Computed values

Compound & Space group & Case & Functional & Result & measured \\
\hline
Ge3 Sc8 Si1 Te4 & R-3m & - & r2SCAN & energy above hull 29 meV/atom; cohesive energy 4.76 eV/atom; states at Fermi level 0.13 per eV per atom; unenhanced Sommerfeld coefficient 5.0 mJ/(mol K²); density 4.97 g/cm³; formation energy with spin-orbit coupling -1.152 eV/atom & - \\
Ag1 Bi1 In2 Ni1 Sb1 & C2 & 8 GPa & PBEsol+DMFT & electronic heat capacity coefficient γ 6.012 mJ/(mol K²) & - \\
Al1 C1 N1 Si1 & Pmn2_1 & - & first-order quasi-harmonic phonons in HSE06 (with r²SCAN's k-mesh correction) & mean linear thermal expansion at 300 K by HSE06 2.7 10⁻⁶/K; mean linear thermal expansion from 300 to 1000 K by HSE06 4.4 10⁻⁶/K; mean Grüneisen parameter at 300 K by HSE06 0.76; thermal pressure coefficient at 300 K by HSE06 1.72 MPa/K; Reuss bulk modulus at 300 K by HSE06 215.4 GPa; heat capacity at constant pressure at 300 K by HSE06 57.2 J/(mol K) & - \\
TiZrN2 & P-6m2 & - & PBEsol+DMFT & electronic heat capacity coefficient γ 3.140 mJ/(mol K²) & - \\
epsilon-Yb2S3 & - & - & r2SCAN & energy above hull 96 meV/atom; cohesive energy 4.57 eV/atom; states at Fermi level 0.38 per eV per atom; unenhanced Sommerfeld coefficient 4.45 mJ/(mol K²); density 6.03 g/cm³; formation energy with spin-orbit coupling -2.032 eV/atom & density = 6.04 g/cm³ (rhombohedral, theoretical density) \\
Si4 Yb5 & Pnma & - & r2SCAN & energy above hull 0.0 meV/atom; cohesive energy 3.91 eV/atom; states at Fermi level 2.20 per eV per atom; unenhanced Sommerfeld coefficient 46.71 mJ/(mol K²); density 7.76 g/cm³; formation energy with spin-orbit coupling -0.746 eV/atom & formation enthalpy = -478.8 kJ/mol (298 K, Knudsen effusion mass spectrometry and weight loss) \\
Bi2 Tl1 & P6/mmm & - & PBEsol+SOC & superconducting gap 1.0 meV; gap spread 29 %; London penetration depth 50 nm; coherence length 76 nm; Sommerfeld coefficient with phonon enhancement 9.2 mJ/(K² mol of formula units); states of both spins at Fermi level 0.51 per eV per atom & Sommerfeld coefficient = 8.64 mJ/(mol K²) (below 4 K, by relaxation calorimetry, on a polycrystal) \\
Au1 Ir1 La3 & Cmcm & - & r2SCAN & energy above hull 12 meV/atom; cohesive energy 5.24 eV/atom; states at Fermi level 0.87 per eV per atom; unenhanced Sommerfeld coefficient 10.25 mJ/(mol K²); density 8.80 g/cm³; formation energy with spin-orbit coupling -0.760 eV/atom & - \\
Z-phase TaCrN & - & - & PBEsol+DMFT & electronic heat capacity coefficient γ 2.904 mJ/(mol K²) & - \\
Al4 Ca5 & C2/m & - & r2SCAN & energy above hull 56 meV/atom; cohesive energy 2.96 eV/atom; states at Fermi level 0.61 per eV per atom; unenhanced Sommerfeld coefficient 12.96 mJ/(mol K²); density 1.93 g/cm³ & - \\
Cu3 F2 S2 & P2_1/c & - & r2SCAN & energy above hull 119 meV/atom; cohesive energy 3.60 eV/atom; states at Fermi level 0.17 per eV per atom; unenhanced Sommerfeld coefficient 2.80 mJ/(mol K²); density 4.48 g/cm³ & - \\
Y5ON4 & Immm & - & r2SCAN & energy above hull 5 meV/atom; cohesive energy 6.51 eV/atom; states at Fermi level 0.14 per eV per atom; unenhanced Sommerfeld coefficient 3.2 mJ/(mol K²); density 5.93 g/cm³ & - \\
Ti3NbFe8 & R3m & - & r2SCAN & energy above hull 5 meV/atom; cohesive energy 4.98 eV/atom; states at Fermi level 0.66 per eV per atom; unenhanced Sommerfeld coefficient 18.6 mJ/(mol K²); density 7.09 g/cm³ & - \\
GaIrS3 & P21/m & - & r²SCAN+rVV10 & isochoric heat capacity (50 K) 22.5 J/(mol K); isochoric heat capacity (100 K) 55.0 J/(mol K); isochoric heat capacity (200 K) 95.0 J/(mol K); isochoric heat capacity (298 K) 109.5 J/(mol K); isochoric heat capacity (600 K) 120.5 J/(mol K); isochoric heat capacity (1000 K) 123.0 J/(mol K) & - \\
Tb2Cu(SO4)2(OH)4 & P21/c & - & r2SCAN & vibrational entropy (50 K) 25 J/(mol K); vibrational entropy (100 K) 90 J/(mol K); vibrational entropy (200 K) 223 J/(mol K); vibrational entropy (298 K) 336 J/(mol K); vibrational entropy (600 K) 598 J/(mol K); vibrational entropy (1000 K) 827 J/(mol K) & - \\
BaCa3Pd8 & P3m1 & - & r2SCAN & energy above hull 54 meV/atom; cohesive energy 4.07 eV/atom; states at Fermi level 0.26 per eV per atom; unenhanced Sommerfeld coefficient 7.4 mJ/(mol K²); density 7.84 g/cm³ & - \\
Co1 Ge2 Ti1 & P4/nmm & - & PBEsol+DMFT & electronic heat capacity coefficient γ 7.056 mJ/(mol K²) & - \\
Br6 Na2 U1 & P-3m1 & - & r²SCAN+U & isochoric heat capacity (50 K) 124.2 J/(mol K); isochoric heat capacity (100 K) 183.6 J/(mol K); isochoric heat capacity (200 K) 212.4 J/(mol K); isochoric heat capacity (298 K) 218.7 J/(mol K); isochoric heat capacity (600 K) 223.2 J/(mol K); isochoric heat capacity (1000 K) 224.1 J/(mol K) & - \\
As3 S2 Sn1 Y6 & C2/m & - & r2SCAN & energy above hull 44 meV/atom; cohesive energy 5.34 eV/atom; states at Fermi level 0.23 per eV per atom; unenhanced Sommerfeld coefficient 6.5 mJ/(mol K²); density 5.31 g/cm³; formation energy with spin-orbit coupling -1.803 eV/atom & - \\
Ni2 Rb2 Se4 Zr1 & P-1 & - & r2SCAN & energy above hull 55 meV/atom; cohesive energy 4.05 eV/atom; states at Fermi level 0.05 per eV per atom; unenhanced Sommerfeld coefficient 0.99 mJ/(mol K²); density 5.30 g/cm³ & - \\
S4 Sc3 & I4/mmm & - & a learned potential, harmonic, at constant volume, without any electrons' part, on a structure that the potential relaxed and DFT didn't & harmonic heat capacity at 298 K by a learned potential 155.4 J/(mol K) & - \\
Ag3 Ba2 Bi4 Pd1 & P-4m2 & - & r²SCAN+rVV10 & energy above hull 53 meV/atom; cohesive energy 3.36 eV/atom; states at Fermi level 0.44 per eV per atom; unenhanced Sommerfeld coefficient 10.4 mJ/(mol K²); density 9.09 g/cm³; formation energy with spin-orbit coupling -0.485 eV/atom & - \\
Br8 Mn1 Na1 Pb2 & P2/m & - & r²SCAN+U+rVV10 & energy above hull 76 meV/atom; states at Fermi level 0.30 per eV per atom; unenhanced Sommerfeld coefficient 8.6 mJ/(mol K²); density 4.96 g/cm³; formation energy with spin-orbit coupling -1.021 eV/atom & - \\
BiZnO3 & R3 & - & r2SCAN & vibrational entropy (50 K) 12.5 J/(mol K); vibrational entropy (100 K) 38.5 J/(mol K); vibrational entropy (200 K) 88.0 J/(mol K); vibrational entropy (298 K) 127.0 J/(mol K); vibrational entropy (600 K) 206.0 J/(mol K); vibrational entropy (1000 K) 268.0 J/(mol K) & - \\